{"formula": "Rb3Au2I", "sg": "I4/mmm", "xc": "r²SCAN", "computed energy gap [eV]": 3.05}
{"formula": "Au3InPd6", "sg": "P2_1/m", "xc": "r²SCAN", "atomic volume [Å3/atom]": 16.1}
{"formula": "junction between In0.0625Al0.125Ga0.8125As and Al0.8125Ga0.1875As0.8125P0.1875, (001) orientation, at the in-plane lattice constant of GaAs", "xc": "HSE06 + spin-orbit coupling", "conduction band offset ΔEc (positive if lower in In0.0625Al0.125Ga0.8125As) [eV]": 0.0959, "valence band offset ΔEv (positive if lower in Al0.8125Ga0.1875As0.8125P0.1875) [eV]": 0.491, "computed band gap of In0.0625Al0.125Ga0.8125As [eV]": 1.36, "computed band gap of Al0.8125Ga0.1875As0.8125P0.1875 [eV]": 1.95}
{"formula": "BrCl4NbRb2Se", "sg": "I4mm", "xc": "DD-RSH-CAM", "computed energy gap [eV]": 3.92}
{"formula": "C30H26Cu3N4O10", "sg": "P-1", "xc": "r2SCAN+rVV10", "magnetization [T]": 0.017}
{"formula": "Ca3Cu6Ga2", "sg": "Im-3m", "xc": "r²SCAN", "free-carrier plasma energy without interband screening [eV]": 3.90, "lowest plasmon energy ħω_pl [eV]": 12.54, "localized surface plasmon resonance quality factor −ε1/ε2 at 633 nm": 0.56, "solar energy absorption of an opaque layer [%]": 36, "T_lum (film thickness 10 nm) [%]": 36, "avg. Im ε_inter for λ from 800 to 2500 nm": 30}
{"formula": "LiCoSi2O6", "sg": "C2/c", "case": "(22-1) surface, no spin", "xc": "r²SCAN", "surface formation energy [J/m2]": 1.47}
{"formula": "AlRu2Si", "sg": "P4/mmm", "xc": "r²SCAN", "incompressibility [GPa]": 253}
{"formula": "rambergite (MnS)", "case": "at 0.5 gigapascals", "xc": "PBEsol+DMFT", "remark": "not the ground state", "largest paramagnetic-state d-shell local moment at long times [Bohr magnetons]": 4.444, "largest equal-time local magnetic moment of any d shell [Bohr magnetons]": 4.494}
{"formula": "BaS3Sr2", "sg": "Immm", "xc": "r²SCAN", "lowest zone-center optical phonon frequency (negative if imaginary) [cm-1]": 85.77, "average ε∞": 4.321, "orientationally averaged refractive index in the long-wavelength limit": 2.079}
{"formula": "TlPt2S3", "sg": "P-3m1", "case": "electrons", "xc": "r2SCAN + spin-orbit coupling", "remark": "The undoped crystal's own electrons and holes change the coefficient by 10 μV/K or more up to 10¹⁸ per cm³ at 900 K, and the second set's often at heavier doping and lower temperature too. Those values hang on the gap, and on giving electrons and holes the same relaxation time. r2SCAN usually makes a gap too narrow. HSE06 gives these bands a gap of 1.51 eV", "thermopower at 900 K for a doping level of 1e+18 cm⁻³ [μV/K]": -533, "thermopower at 900 K for a doping level of 1e+19 cm⁻³ [μV/K]": -533, "thermopower at 900 K for a doping level of 1e+20 cm⁻³ [μV/K]": -340, "thermopower at 900 K for a doping level of 1e+21 cm⁻³ [μV/K]": -147}
{"formula": "stannite Cu2MnSe4Sn", "sg": "I-42m", "xc": "r²SCAN", "Cu 3d electron count per atom (filled states)": 9.8, "barycentre of the filled part of the Cu 3d band referenced to the valence band edge Ev [eV]": -1.86, "Mn 3d electron count per atom (filled states)": 5.3, "barycentre of the filled part of the Mn 3d band referenced to the valence band edge Ev [eV]": -3.38, "Sn 5s electron count per atom (filled states)": 1.3, "barycentre of the filled part of the Sn 5s band referenced to the valence band edge Ev [eV]": -8.50}
{"formula": "B19′ CuZr martensite", "xc": "r²SCAN", "λ_dip (reflectance) [nm]": 440, "reflectance at the local minimum of the reflection spectrum [%]": 43}
{"formula": "zirconium monosilicide/germanium(110)", "xc": "r²SCAN", "energy per unit interface area [J/m2]": 0.348}
{"formula": "AgLaSrTe3", "sg": "Cmcm", "xc": "r2SCAN+rVV10 and r2SCAN", "Frohlich constant for electrons": 1.81, "Eb (electron polaron) [meV]": 32, "polaronic electron mass [m_e]": 1.2, "hole Fröhlich coupling constant": 1.47, "h⁺ polaron binding energy [meV]": 26, "polaron-renormalised hole mass [m_e]": 0.78}
{"formula": "Ir2RhTe6", "sg": "C2/m", "xc": "r²SCAN", "Rh 4d PDOS at EF (states/eV/Rh atom)": 0.39, "Ir 5d PDOS at EF (states/eV/Ir atom)": 0.17, "Te 5s PDOS at EF (states/eV/Te atom)": 0.025, "Te 5p PDOS at EF (states/eV/Te atom)": 0.16}
{"formula": "Bi2CrO6", "sg": "P4_2/mnm", "xc": "r²SCAN", "abs(CQ) for Cr [MHz]": 7.17, "max. NQR freq. (Cr) [MHz]": 3.59}
{"formula": "wurtzite OZn", "case": "Mn_i center", "xc": "HSE06", "ZPL of the conduction-band-to-defect transition (initial charge state +3) [eV]": 2.35, "lattice reorganization energy λ (e⁻ capture, initial q = +3) [eV]": 1.39, "average phonon energy ⟨ħω⟩ for electron trapping at a defect of charge +3 [meV]": 63, "Huang–Rhys factor (lower bound) for electron capture in the +3 charge state": 22.0, "classical barrier for electron capture by multiphonon emission at a center of charge +3 [eV]": 0.17, "PL FWHM (300 K, electron capture, initial charge +3) [eV]": 0.76}
{"formula": "Al2O4Zn", "sg": "I4_1/amd", "case": "fixed ZnV2O4 cell", "xc": "PBEsol", "energy at which optical absorption first reaches 10 per micrometre [eV]": 4.454, "reflectance at 589 nm [%]": 10.24, "refractive index at a wavelength of 589 nm": 1.941, "k at 589 nm": 0.000, "refractive index at a wavelength of 193 nm": 2.168, "k at 193 nm": 0.404, "measured": "unstrained Al2O4Zn (spinel, Fd-3m): refractive index = 1.805 (at 589 nm)"}
{"formula": "HgO2", "sg": "Pbca", "xc": "r2SCAN + spin-orbit coupling", "spin-splitting energy ΔE (VB) [meV]": 0.00, "linear-in-k valence-band spin-splitting parameter [eV Å]": 0.00, "spin splitting of the conduction band [meV]": 0.00, "SOC-induced spin-splitting parameter α (conduction band) [eV Å]": 0.00}
{"formula": "amorphous In95Si5 oxide", "xc": "r2SCAN+rVV10", "remark": "a learned potential made the glass", "harmonic cV at 500 K [J/g·K]": 0.423, "harmonic cV at 600 K [J/g·K]": 0.436}
{"formula": "HgO6PdRh2", "sg": "Cmmm", "xc": "r²SCAN", "R(450 nm) [%]": 37, "R(550 nm) [%]": 36, "R(633 nm) [%]": 30, "R(650 nm) [%]": 29}
{"formula": "RbS2Sb", "sg": "P-1", "xc": "r2SCAN+rVV10", "atomic volume [Å3/atom]": 29.3, "measured": "RbS2Sb (P1): volume = 29.52 Å³/atom (diffraction)"}
{"formula": "As2CaCs2Sr", "sg": "P-4m2", "xc": "GW (G₀W₀@r2SCAN)", "computed energy gap [eV]": 2.22}
{"formula": "CuPt-ordered AsGa2P", "case": "V_P center, growth conditions giving the lowest defect formation energy", "xc": "r2SCAN with HSE06 band edges", "remark": "further charges may be stable", "formation energy for EF in the middle of the band gap [eV]": 2.34}
{"formula": "A-La2O3", "case": "Hf_La-V_La", "xc": "HSE06", "remark": "Hf_La–v_La(-4) may not be converged; shallow levels aren't counted", "most negative thermodynamically stable charge state [e]": -4}
{"formula": "Ga16PtSe16Sr7Te16", "sg": "P2", "xc": "HSEsol", "magnetization M [Bohr magnetons per atom]": 0.00}
{"formula": "IrRuY4", "sg": "C2/c", "xc": "r²SCAN", "Bader volume averaged over Y sites [Å³]": 19.6, "Bader volume averaged over Ru sites [Å³]": 31.4, "Bader volume averaged over Ir sites [Å³]": 40.9}
{"formula": "novgorodovaite (Ca2(C2O4)Cl2·2H2O)", "case": "N_O center, 8j, frac. coords. 0.11 0.32 0.99", "xc": "r2SCAN with HSE06 band edges", "free-to-bound emission linewidth at 300 K (hole capture in charge state -1) [eV]": 0.75}
{"formula": "Cd2CuGaS4", "sg": "P2", "xc": "HSE06", "computed energy gap [eV]": 1.32}
{"formula": "tungsten carbide (11-20) [P-6m2] deposited on niobium phosphide (101) [I4_1md]", "xc": "r2SCAN+rVV10", "W_sep [J/m2]": 3.65, "minimum atom–atom distance between film and substrate [Å]": 1.78, "contact potential [eV]": 0.163}
{"formula": "TeSe", "sg": "P1", "xc": "derived from diffusion Monte Carlo on cohesion (with LDA's fixed nodes) and from the RPA on formation and cohesion (on r2SCAN's orbitals)", "RPA underestimate of E_coh [eV atom⁻¹]": 0.19}